{"formula": "amorphous aluminum-hafnium-oxygen (25 at.% Al, 12.5 at.% Hf and 62.5 at.% O)", "case": "Mo atom occupying an Al site (MoAl), site average", "xc": "DFT-HSE06", "remark": "this method missed its lab check; a learned potential made the glass", "vertical charge transition level above the VBM, charge +3 to +2 [eV]": 2.82, "energy separation from the vertical +3 → +2 level up to the conduction band edge [eV]": 2.91, "vertical charge transition level above the VBM, charge +2 to +3 [eV]": 0.38, "energy separation from the vertical +2 → +3 level up to the conduction band edge [eV]": 5.36, "vertical charge transition level above the VBM, charge +2 to +1 [eV]": 4.00, "energy separation from the vertical +2 → +1 level up to the conduction band edge [eV]": 1.73}
{"formula": "V₅Ge", "sg": "Cmmm, No. 65", "xc": "DFT-r2SCAN", "shortest V–V distance [Å]": 2.53, "shortest V–Ge distance [Å]": 2.60}
{"formula": "Ti₃NiPt₂GaAl₂", "sg": "Amm2, No. 38", "xc": "DFT-r2SCAN", "shortest Ni–Al distance [Å]": 2.43, "shortest Ni–Ga distance [Å]": 2.44, "shortest Pt–Al distance [Å]": 2.64, "shortest Ti–Ni distance [Å]": 2.69, "shortest Ti–Pt distance [Å]": 2.69}
{"formula": "CoTaNbO₆", "sg": "P4₂nm, No. 102", "xc": "r2SCAN+U", "mean net atomic charge of Co from Bader analysis [e]": 1.47, "mean net atomic charge of Ta from Bader analysis [e]": 3.05, "mean net atomic charge of Nb from Bader analysis [e]": 2.92, "mean net atomic charge of O from Bader analysis [e]": -1.24}
{"formula": "NpNi₂Ge₂", "sg": "P4/mmm, No. 123", "case": "+1.5% axial strain in the [001] direction", "xc": "DFT-PBEsol", "crystal density [g cm⁻³]": 10.79, "mean distance to the closest neighbouring atom [Å]": 2.472, "longest Ni bond length in the first coordination shell [Å]": 2.337}
{"formula": "Ba₂ThS₆", "sg": "P4₂/nmc, No. 137", "xc": "r2SCAN+rVV10", "density-of-states mass of conduction electrons [m0]": 2.8, "conduction band effective density of states N_c at 300 K [per cm³]": 1.2e+20, "ΔE to next CB [eV]": 0.00, "effective hole mass [m0]": 0.98, "hole density-of-states effective mass [m0]": 3.5, "N_V (300 K) [per cm³]": 1.7e+20}
{"formula": "PdSi₂P₃", "sg": "Imm2, No. 44", "xc": "DFT-r2SCAN", "G-modulus [GPa]": 55.2, "Young's modulus E [GPa]": 142, "Poisson's ratio ν": 0.28, "crystal density [g cm⁻³]": 3.86, "bulk modulus B [GPa]": 109, "universal elastic anisotropy (A_U)": 0.65}
{"formula": "LaAuGa₅", "sg": "P4/mmm, No. 123", "xc": "DFT-r2SCAN", "La 5d orbital occupancy per atom": 2.5, "E_F-referenced center of mass of the occupied La 5d partial DOS [eV]": -3.09, "La 4f orbital occupancy per atom": 0.2, "E_F-referenced center of mass of the occupied La 4f partial DOS [eV]": -1.29, "Au 5d orbital occupancy per atom": 9.4, "E_F-referenced center of mass of the occupied Au 5d partial DOS [eV]": -5.99}
{"formula": "NaI(100)/RbN₃(001) heterojunction", "xc": "r2SCAN+rVV10 with HSE06 band edges", "VBO (NaI relative to RbN₃) [eV]": 0.838, "CBO (NaI relative to RbN₃) [eV]": -0.253}
{"formula": "Cu₃FeSe₄", "sg": "Pmn2₁, No. 31", "xc": "DFT-r2SCAN", "mean atomic volume [A^3/atom]": 20.6}
{"formula": "LiTeI₄", "sg": "Cccm, No. 66", "xc": "r2SCAN+rVV10", "theoretical E_gap with SO coupling [eV]": 0.00}
{"formula": "ZnSe(110) with a Sn(100) overlayer", "xc": "r2SCAN+rVV10 with HSE06 band edges", "remark": "this method failed a lab check: a barrier's change between two metals on one substrate", "n-type barrier height [eV]": 1.01, "p-type barrier height [eV]": 1.33}
{"formula": "Y3Ir3Si2", "sg": "Pnma", "xc": "DFT-r2SCAN", "density of states at the Fermi level [per eV per atom]": 0.46}
{"formula": "Hf₂GeSb", "sg": "P6₃/mmc, No. 194", "xc": "DFT-r2SCAN", "real relative permittivity (n² − k²) at 633 nm": 14, "imaginary part of the relative permittivity at 633 nm": 18}
{"formula": "rock salt ThC", "sg": "Fm3̄m, No. 225", "xc": "DFT-r2SCAN", "mean atomic volume [A^3/atom]": 19.3}
{"formula": "Zn₈Ga₁₅SbO₃₂", "sg": "R3̄m, No. 166", "xc": "r2SCANh", "magnetic moment per atom [μB/atom]": 0.00}
{"formula": "Sr₂UNpO₆", "sg": "P2₁/c, No. 14", "xc": "r2SCAN+U", "theoretical E_gap [eV]": 0.96}
{"formula": "TaSiAs", "sg": "P4/nmm, No. 129", "xc": "MACE-MPA-0 (machine-learned potential)", "mean atomic volume [A^3/atom]": 16.2, "observed": "volume = 16.03 Å³/atom (diffraction)"}
{"formula": "LaAlCO", "sg": "P63mc", "xc": "DFT-r2SCAN", "lowest zone-center optical phonon frequency (negative if imaginary) [1/cm]": 84.63, "lattice thermal conductivity at 300 K, averaged over x, y and z [W/m-K]": 7.258, "κ_L (⊥ c, 300 K) [W/m-K]": 5.580, "direction-averaged lattice contribution to the thermal conductivity at 300 K with every element isotopically pure [W/m-K]": 7.259}
{"formula": "Ti₆Ga₂C", "sg": "P6̄2m, No. 189", "xc": "DFT-r2SCAN", "C 2p orbital occupancy per atom": 3.5, "E_F-referenced center of mass of the occupied C 2p partial DOS [eV]": -3.60}
{"formula": "NaCl-type GdSb", "xc": "DFT-HSE06", "theoretical E_gap [eV]": 0.00}
{"formula": "K₄BiNp₃S₈", "sg": "R3̄m, No. 166", "xc": "r2SCAN+rVV10", "energy above the convex hull [meV/atom]": 0.0, "cohesive energy of the solid [eV per atom]": 4.55, "crystal density [g cm⁻³]": 5.12, "E_form (SOC) [eV per atom]": -1.641}
{"formula": "Al3BiTe2", "sg": "I4/mmm", "xc": "LAK", "N(E) within ~0.2 eV of E_F [states/eV per atom]": 0.316}
{"formula": "Cr₂NiB₂", "sg": "Immm, No. 71", "case": "evaluated at temperature T = 600 K", "xc": "DFT-r2SCAN", "phonon frequency below which 50% of the heat is carried for a grain size of 100 nm [1/cm]": 157, "phonon frequency below which 90% of the heat is carried for a grain size of 100 nm [1/cm]": 257}
{"formula": "Ca5Ge2Bi", "sg": "I4/mcm", "xc": "DFT-r2SCAN", "bulk modulus B [GPa]": 41}
{"formula": "IrAgCu₂", "sg": "P4/mmm, No. 123", "case": "under an applied pressure of 10 GPa", "xc": "DFT (LDA)", "lowest zone-center optical phonon frequency (negative if imaginary) [1/cm]": 114.6}
{"formula": "Sc₄ZrN₂", "sg": "P3m1, No. 156", "xc": "DFT-r2SCAN", "mean atomic volume [A^3/atom]": 16.8}
{"formula": "Sr₂Bi₂O₇", "sg": "Imma, No. 74", "case": "Sr monovacancy (VSr), 4c site at fractional coordinates (0.25, 0.25, 0.25), chemical potentials from the compound's predicted decomposition products", "xc": "r2SCAN with HSE06 band edges", "defect formation enthalpy with the Fermi energy at midgap [eV]": 3.54}
{"formula": "Li₂UI₆", "sg": "P3̄1c, No. 163", "xc": "r2SCAN+rVV10", "mean atomic volume [A^3/atom]": 36.1}
{"formula": "Ta4NiGa", "sg": "I422", "xc": "DFT-r2SCAN", "density of states at the Fermi level [per eV per atom]": 0.91}
{"formula": "BaSrPb₂Br₈", "sg": "Pmmm, No. 47", "xc": "r2SCAN+rVV10", "electric field gradient (EFG) V_zz at barium nuclei [×10²¹ V/m²]": 1.10, "electric field gradient asymmetry η at the barium nucleus": 0.86, "Ba NQCC (absolute value) [MHz]": 6.30, "highest NQR transition frequency for Ba [MHz]": 3.52, "electric field gradient (EFG) V_zz at strontium nuclei [×10²¹ V/m²]": 0.89, "electric field gradient asymmetry η at the strontium nucleus": 0.39}
{"formula": "TlBe₂CrF₈", "sg": "R3̄, No. 148", "xc": "r2SCAN+U", "energy above the convex hull [meV/atom]": 13, "crystal density [g cm⁻³]": 4.41, "E_form (SOC) [eV per atom]": -3.091}